crystal; space group; case; theory; remark; result; lab value
ZrCl₄; P2/c; pressure: 3 GPa; PBE+D2; -; mean electron effective mass 1.83 electron masses; -
NaWO₃(OH)·H₂O; P2₁; -; r2SCAN+rVV10; -; "density 4.78 g/cm³; cohesive energy 4.83 eV/atom"; -
A15 V3Sb; Pm-3n; -; PW91; doubtful; density of states within about 0.2 eV of the Fermi level 0.564 states/eV per atom; -
La₂MnVO₆; P2₁/c; -; r2SCAN+U; the magnetic order is undecided; "largest atomic moment 4.10 μB; magnetisation 0.56 T; lead of parallel spins over the best other order 0.0 meV per magnetic atom"; -
FeO; P321; -; r2SCAN+U; -; formation energy -1.35 eV per atom; FeO (wustite, Fm-3m): formation enthalpy = -272 kJ/mol (298 K)
CuAu-ordered Ga₀.₅Al₀.₅As; P4̄m2; ε_biax = -1.2% in the (110) plane; PET-MAD-S 1.6 (machine-learned potential); -; volume 22.6 Å³ per atom; -
Sc₂RhIr; Fm3̄m; -; r²SCAN; -; "phonon-limited resistivity at 300 K along the best direction in r2SCAN 4.48 μΩ cm; ratio of the highest to the lowest resistivity by direction in r2SCAN 1; phonon-limited resistivity at 77 K by Ziman's formula in r2SCAN 0.62 μΩ cm; rise of the phonon-limited resistivity with temperature at 300 K in r2SCAN 0.38 % per K; Drude lifetime of the electrons at 300 K 76.5 fs; plasma energy in r2SCAN 3.78 eV"; -
HfRhSi; Pnma; -; r²SCAN; -; net magnetic moment 0.00 μB per atom; -
cubic BaSnO₃; -; -; GGA-PBE; -; bulk modulus 138 GPa; bulk modulus = 146 GPa (cubic, ceramic)
KLaZr2O6; P4/mmm; -; HSE; -; theoretical smallest direct gap 4.813 eV; -
rocksalt ZrC; Fm3̄m; ε_biax = +0.75% in the (001) plane; BLYP; -; volume 13.7 Å³ per atom; unstrained ZrC (Fm-3m): volume = 12.98 Å³/atom (298 K, diffraction)
NiAs-type NiBi; P6₃/mmc; -; r2SCAN+SOC; -; theoretical band gap 0.00 eV; band gap = 0 eV (B8_1, a metal, no gap)